First-principles data

Task: estimate the r2SCAN result for UWO6 in No. 225.
Answer: mean atomic volume 16 Å³/atom

Task: estimate the r2SCAN result for LiRhS2 in No. 164.
Answer: mean atomic volume 16 Å³/atom

Task: estimate the r2SCAN+rVV10 result for CrO3 (chromium trioxide) in No. 40.
Answer: mean atomic volume 14 Å³/atom
Experimentally, it has a volume of 14.71 Å³/atom (diffraction).

Task: estimate the r2SCAN+rVV10 result for Au3InSb2 in Cmcm.
Answer: mean atomic volume 23 Å³/atom

Q: What does r2SCAN give for La2O2Te (lanthanum oxytelluride) in No. 139?
A: The mean atomic volume is 22 Å³/atom.
Experiment gives it a volume of 22.26 Å³/atom (diffraction).

Q: What does PBEsol give for NiSi3P4 in No. 121?
A: The mean atomic volume is 17 Å³/atom.
In experiments on NiSi3P4 (I-42m), the volume is 17.22 Å³/atom (diffraction).

Q: What does EAM (force field) give for L21 TiCu2Al (at 8 gigapascals)?
A: The mean atomic volume is 13 Å³/atom.
Experiment gives TiCu2Al (Fm-3m) at ambient pressure a volume of 13.66 Å³/atom (diffraction).

Q: What does r2SCAN give for CaPdBN in No. 129?
A: The mean atomic volume is 13 Å³/atom.

Task: estimate the r2SCAN+U result for LiMnFeO4 in No. 8.
Answer: mean atomic volume 10 Å³/atom

Q: What does GFN1-xTB (tight binding) give for GaAlP2 in No. 156 (+1% equibiaxial strain in (0001))?
A: The mean atomic volume is 22 Å³/atom.

Q: What does r2SCAN give for SrAl2S4 (strontium thioaluminate) in No. 82?
A: The mean atomic volume is 24 Å³/atom.

Q: What does r2SCAN+rVV10 give for BaCrSe3 in No. 194?
A: The mean atomic volume is 25 Å³/atom.

Task: estimate the WC result for hcp titanium.
Answer: mean atomic volume 17 Å³/atom
Measurements on it find a volume of 17.66 Å³/atom (diffraction).

Task: estimate the r2SCAN result for Sr2Pt9Au8 in No. 166.
Answer: mean atomic volume 19 Å³/atom

Task: estimate the PET-OMat-S (machine-learned potential) result for Si3Ge2C in No. 6.
Answer: mean atomic volume 17 Å³/atom

Task: estimate the r2SCAN+rVV10 result for IOCl in No. 4.
Answer: mean atomic volume 24 Å³/atom

Task: estimate the r2SCAN result for Mo6ReTc in No. 123.
Answer: mean atomic volume 15 Å³/atom

Task: estimate the r2SCAN+rVV10 result for Al(OH)F2 in No. 141.
Answer: mean atomic volume 12 Å³/atom

Q: What does MACE-MPA-0 (machine-learned potential) give for TaNbRu2 in P4/mmm?
A: The mean atomic volume is 16 Å³/atom.

Task: estimate the r2SCAN result for MnCoSb2 in No. 164.
Answer: mean atomic volume 19 Å³/atom

Q: What does r2SCAN give for antiperovskite Ti3InC?
A: The mean atomic volume is 15 Å³/atom.

Q: What does PBE give for Sc2ZnGa in No. 225?
A: The mean atomic volume is 19 Å³/atom.

Q: What does PBEsol give for CaPt2O4 in P42/mmc?
A: The mean atomic volume is 13 Å³/atom.

Task: estimate the PBEsol result for Sc3Al3Ge2Si in No. 189.
Answer: mean atomic volume 17 Å³/atom